Computed values

tetragonal BaTiO3(100) covered by cubic RbF(100)
functional: r²SCAN+rVV10 with HSE06 band edges
valence-band offset (RbF minus BaTiO3): -2.60 eV
conduction-band offset (RbF minus BaTiO3): 1.86 eV

PdSe6Br2 (space group P-1)
functional: r²SCAN with spin–orbit coupling
remark: The undoped crystal's own electrons and holes change the coefficient by 10 μV/K or more up to 10¹⁹ per cm³ at 900 K, and the second set's often at heavier doping and lower temperature too. Those values hang on the gap, and on giving electrons and holes the same relaxation time. r2SCAN usually makes a gap too narrow. HSE06 gives these bands a gap of 1.60 eV
largest principal value of the undoped σ/τ tensor at 600 K: 0.0027 ×10¹⁸ per Ω m s
largest principal value of the undoped σ/τ tensor at 900 K: 0.086 ×10¹⁸ per Ω m s
relaxation-time-normalized conductivity at 600 K (undoped, second-highest principal value): 0.0010 ×10¹⁸ per Ω m s
relaxation-time-normalized conductivity at 900 K (undoped, second-highest principal value): 0.034 ×10¹⁸ per Ω m s
undoped conductivity-to-relaxation-time ratio in the third most conductive principal direction at 600 K: 0.00086 ×10¹⁸ per Ω m s
undoped conductivity-to-relaxation-time ratio in the third most conductive principal direction at 900 K: 0.028 ×10¹⁸ per Ω m s

CdInAlSe3Te (space group P1), [100] axis strained uniaxially by +3.6%
functional: GGA-PBEsol
calculated E_gap: 1.17 eV

Al6(BO3)5F3 (space group P63/m)
functional: r2SCAN meta-GGA
minimum B–O interatomic distance: 1.36 angstrom
minimum Al–F interatomic distance: 1.81 angstrom

hafnium tin oxide (HfSnO4) (space group P21/c)
functional: GGA-PBEsol
remark: without LO-TO splitting
highest-frequency Γ mode without LO–TO splitting: 759 cm⁻¹

KBiGeS4 (space group P21/c)
functional: r²SCAN+rVV10
remark: without LO-TO splitting
highest-frequency Γ mode without LO–TO splitting: 417 cm⁻¹

cesium silver yttrium chloride (CsAg2YCl6) (space group R3)
functional: HSE06 hybrid DFT
calculated E_gap: 3.88 eV

C15H15F2NO3 (space group P-1)
functional: r²SCAN+rVV10
mean Bader atomic volume of carbon: 8.7 Å3
mean Bader atomic volume of hydrogen: 6.3 Å3
mean Bader atomic volume of oxygen: 16.6 Å3
mean Bader atomic volume of nitrogen: 11.4 Å3
mean Bader atomic volume of fluorine: 15.4 Å3

NaNbSeS (space group P63mc)
functional: r2SCAN meta-GGA
rms thermal displacement of Na atoms parallel to c at 298 K: 0.103 angstrom
root-mean-square displacement of sodium perpendicular to the c axis at 298 K: 0.116 angstrom
rms thermal displacement of Nb atoms parallel to c at 298 K: 0.063 angstrom
root-mean-square displacement of niobium perpendicular to the c axis at 298 K: 0.067 angstrom
rms thermal displacement of Se atoms parallel to c at 298 K: 0.070 angstrom
root-mean-square displacement of selenium perpendicular to the c axis at 298 K: 0.076 angstrom

zirconium vanadium tin carbide (Zr2V4Sn3C3) (space group C2/c)
functional: r2SCAN meta-GGA
resistivity × MFP, worst axis: 80.2 ×10⁻¹⁶ Ω m²

silver hafnium vanadium oxide (AgHfVO5) (space group P-3), nonmagnetic calculation
functional: r²SCAN+U
calculated E_gap: 0.84 eV

intermetallic Rh5Ir6Zn (space group Immm)
functional: r2SCAN meta-GGA
calculated E_gap with SO coupling: 0.00 eV

lithium cadmium tin sulfide (Li2CdSnS4) (space group I-42m)
functional: SevenNet-0 (machine-learned potential)
bulk modulus K: 34 GPa

intermetallic La8RuZn2 (space group C2/m)
functional: r2SCAN meta-GGA
real dielectric function ε1(633 nm): -9.3
Im(ε) at 633 nm: 23

scandium tantalum nitride (ScTa2N) (space group I4/mmm), (112) slab
functional: r2SCAN meta-GGA
work function: 3.71 eV

intermetallic GdIrAl2 (space group Cmcm)
functional: r2SCAN meta-GGA
bulk modulus K: 98 GPa

sodium terbium erbium sulfide (Na3TbEr2S6) (space group C2/m)
functional: r2SCAN meta-GGA
remark: 4f levels left out
formation energy relative to the convex hull: 0.0 meV/atom
ρ: 4.67 g/cc

ScVGe (space group P4/nmm)
functional: r2SCAN meta-GGA
magnitude of CQ(V): 1.64 MHz
highest pure quadrupole resonance frequency of vanadium: 0.352 MHz
main component Vzz of the EFG tensor at Ge: -0.68 ×10²¹ V/m²
asymmetry parameter of the electric field gradient at Ge: 0.00
magnitude of CQ(Ge): 3.25 MHz
highest pure quadrupole resonance frequency of germanium: 0.541 MHz

BaLaAu (space group I4mm)
functional: r2SCAN meta-GGA
main component Vzz of the EFG tensor at Ba: -4.67 ×10²¹ V/m²
asymmetry parameter of the electric field gradient at Ba: 0.00
magnitude of CQ(Ba): 26.7 MHz
highest pure quadrupole resonance frequency of barium: 13.3 MHz
main component Vzz of the EFG tensor at La: 6.10 ×10²¹ V/m²
asymmetry parameter of the electric field gradient at La: 0.00

GdOBr (space group P4/nmm)
functional: GGA-PBEsol
ρ: 6.719 g/cc
nearest-neighbor distance averaged over all atoms: 2.304 angstrom
cell length a: 4.395 angstrom
unit-cell parameter c: 6.478 angstrom
average nearest-neighbor distance at the 8-coordinate Br site: 3.022 angstrom
experiment: a = 3.895, c = 8.116 Å

CsCdIn2Cl5 (space group I4/mcm)
functional: r²SCAN+rVV10
main component Vzz of the EFG tensor at In: -2.84 ×10²¹ V/m²
asymmetry parameter of the electric field gradient at In: 0.86
magnitude of CQ(In): 53.0 MHz
highest pure quadrupole resonance frequency of indium: 8.28 MHz

monoclinic Fe3Se4 (space group C2/m)
functional: r²SCAN+rVV10
V/N: 18.9 A^3/atom
experiment: volume 17.70 Å³/atom (diffraction)

yttrium thallium telluride (Y2TlTe) (space group Cmcm)
functional: r²SCANh
net spin moment: 0.00 μB/atom

Ag3PtBr2Cl6 (space group C2/m)
functional: r²SCAN+rVV10
V/N: 23.5 A^3/atom